DFT results

Within r2SCAN+rVV10, InSnSbTe in R3m is found to have a ΔHf of -0.18 eV per atom.
Within r2SCAN+U, CuNiHfO4 in P2/c is found to have a ΔHf of -2.19 eV per atom.
ThSc2 in R-3m was studied in r²SCAN, where its ΔHf equals 0.03 eV per atom.
Ca4Ag5Au2 in P2/m was studied in r²SCAN, where its ΔHf equals -0.41 eV per atom.
CoAu5 in Cmmm was studied in PBEsol (remark: not the ground state), where its ΔHf equals 0.15 eV per atom.
Within vdW-DF-cx, MoPt2-type VPt2 is found to have a ΔHf of -0.57 eV per atom. When it is measured, the formation enthalpy is -111.6 kJ/mol, or -0.3856 eV/atom (direct synthesis calorimetry at 1473 K).
Within r²SCAN, MgCuZn3 in R3m is found to have a ΔHf of -0.12 eV per atom.
Within PET-MAD-S 1.6 (machine-learned potential), Mg6GaAl in P4/mmm is found to have a ΔHf of -0.05 eV per atom.
VFe in I4/mcm was studied in r²SCAN, where its ΔHf equals 0.25 eV per atom.
RbPuO4 in P2_1/c was studied in r2SCAN+U, where its ΔHf equals -2.35 eV per atom.
Within r2SCAN+U, NiMnAl2O6 in R3 is found to have a ΔHf of -2.47 eV per atom.
Within PBEsol, a freestanding sheet of Tl3Ga3Se4Te2 is found to have a ΔHf of -0.25 eV per atom.
Within HSEsol, Mg2CdTeSe2 in Cmc2_1 is found to have a ΔHf of -1.08 eV per atom.
CsZnBr3 in C2/m was studied in r2SCAN+rVV10, where its ΔHf equals -1.48 eV per atom.
Within HSE06, Li2InRhO4 in P2/m is found to have a ΔHf of -1.56 eV per atom.
CaDyReH6 in F-43m was studied in r²SCAN, where its ΔHf equals -0.64 eV per atom.